DFT results

Tl5AsBr8 (space group F-43m) by DFT-HSE06 => calculated band gap 2.56 eV
Ba2Sr2Se3Te (space group Pmmm), +2% biaxial strain in the (001) plane, other dimensions held by sX-LDA => calculated band gap 2.31 eV
VZnCl4 (space group P2/m) by DFT-HSE06 => calculated band gap 3.86 eV
V2Ir (space group I4/mmm) by HSE12s => calculated band gap 0.00 eV; vs measured: V2Ir (phase not stated): band gap = 0 eV (a metal, no gap)
Zn10AuPd (space group C2/m) by DFT (LDA) => calculated band gap 0.00 eV
NiHf4Si (space group P4/mcc), (101) slab, 4.0 Å thin film by DFT-HSE06 => calculated band gap 0.00 eV
ilmenite-type LN by DFT-r2SCAN => calculated band gap 4.42 eV; vs measured: LiNbO3 (trigonal, R3c): band gap = 4.0 eV
Co6RhPt3 (space group P3m1) by HSEsol => calculated band gap 0.00 eV
C8H16F4O2Te (space group P-1) by DFT-HSE06 => calculated band gap 5.82 eV
Pd2YbSi2 (space group I4/mmm) by DFT-HSE06 => calculated band gap 0.00 eV; vs measured: band gap = 0 eV (ThCr2Si2 type, a metal, no gap)
IrLa2Ba (space group R-3m) by LDA (VWN) => calculated band gap 0.00 eV
K2SiN2 (space group Ibam) by DFT-r2SCAN => calculated band gap 2.56 eV
9R-zinc(II) sulfide (space group R3m) by DFT-HSE06 => calculated band gap 3.32 eV; vs measured: ZnS (β (cubic)): band gap = 3.6 eV (direct)
C10H6O4 (space group Fdd2) by DFT-HSE06 => calculated band gap 2.89 eV
C10H12CuN8S2 (space group P2_1/c) by r2SCAN+rVV10 => calculated band gap 1.47 eV
orthorhombic zinc germanium dinitride (space group Pna2_1), with r2SCAN cell and atomic positions by G₀W₀@HSE06 => calculated band gap 3.78 eV; vs measured: band gap = 3.3 eV (orthorhombic)
TaZr5 (space group P-62m), in the Ti5Ta lattice by DFT (LDA) => calculated band gap 0.00 eV
Zn2CdMg2Se5 (space group Imm2) by r2SCAN+rVV10 => calculated band gap 1.95 eV
Pb7CdTi8O24 (space group P4mm) by B3LYP => calculated band gap 3.71 eV
CH4O7P2Pu (space group P-1) by DFT-HSE06 => calculated band gap 3.28 eV
TiCr4CuSe8 (space group F-43m) by DFT-HSE06 => calculated band gap 0.85 eV
CuCaP (space group Amm2) by DFT-r2SCAN => calculated band gap 0.00 eV; vs measured: CuCaP (hexagonal, planar Cu-P sheets, P63/mmc): band gap = 0.9 eV (film, optical transmission and reflection)
Ru2YGeP (space group I4mm) by DFT-r2SCAN => calculated band gap 0.00 eV
Mo3Nb2Ta (space group Amm2), (010) slab, 6.4 Å thin film by HSEsol => calculated band gap 0.00 eV